First-principles data

## hexagonal AuCa3Ge2Sn3 (No. 189), 119Sn Mössbauer resonance
r2SCAN results
Sn isomer shift δ (vs. CaSnO3 or SnO2): 2.33 mm/s
electric quadrupole splitting at the tin nucleus: 0.73 mm/s
EFG V_zz (Sn): -8.35 ×10²¹ V/m²
tin electric field gradient (EFG) asymmetry parameter: 0.55

## CrNiPt (Imm2)
r2SCAN results
EFG V_zz (Cr): -0.62 ×10²¹ V/m²
Cr NQCC (absolute value): 2.26 MHz
highest nuclear quadrupole resonance frequency of chromium: 1.15 MHz
EFG V_zz (Ni): 1.25 ×10²¹ V/m²
nickel electric field gradient (EFG) asymmetry parameter: 0.86

## Ag2Au3Al (Cmmm)
r2SCAN results
product of resistivity and electron mean free path along the least favourable axis: 11.5 ×10⁻¹⁶ Ω m²

## trigonal Be2MgP2 (No. 164), evaluated at temperature T = 600 K
r2SCAN results
κ_L ∥ a (within one 100 nm grain): 5.6 W/m-K
grain-interior phonon thermal conductivity parallel to b at 100 nm grain size: 5.6 W/m-K
phonon thermal conductivity in the c direction inside one 100 nm grain: 4.0 W/m-K

## cubic Cs2F6KRh (No. 225), conduction electrons
HSE06 + SOC results
Seebeck coefficient at 600 K and a carrier concentration of 1e+18 cm⁻³: -777 μV/K
Seebeck coefficient at 600 K and a carrier concentration of 1e+19 cm⁻³: -578 μV/K
Seebeck coefficient at 600 K and a carrier concentration of 1e+20 cm⁻³: -380 μV/K
Seebeck coefficient at 600 K and a carrier concentration of 1e+21 cm⁻³: -183 μV/K

## orthorhombic AsO2 (No. 62), (101) facet, As-terminated, with 2 O beneath
r2SCAN+rVV10 results
surface relaxation Δz of the outer As atoms (relative to the slab center, outward positive): -1.02 Å

## LaOs4Sb12 (Im-3)
r2SCANh results
Debye temperature θ_D: 300 K
measured: Debye temperature 270 K (single crystal, calorimetric, relaxation calorimetry)

## Hf9Mo4Ni (P63/mmc)
r2SCAN results
electronic density of states at the Fermi level N(E_F): 0.86 per eV per atom

## TiPt2S5Se (P3m1)
LDA results
density of states N(E) averaged over approximately E_F ± 0.2 eV: 0.121 states/eV per atom

## monoclinic H6LiNaZn2 (No. 15)
r2SCAN results
average volume of sodium atoms by Bader partitioning: 9.3 Å³
average volume of lithium atoms by Bader partitioning: 3.9 Å³
average volume of zinc atoms by Bader partitioning: 17.1 Å³
average volume of hydrogen atoms by Bader partitioning: 11.6 Å³

## monoclinic Cs3NdPm2S6 (No. 12)
r2SCAN+rVV10 results
m_e*: 0.50 m_0

## CaO(100) on a SiC2N4(100) substrate
r2SCAN+rVV10 with HSE06 band edges results
valence band offset of the film with respect to the substrate: -0.413 eV
conduction band offset of the film with respect to the substrate: -0.664 eV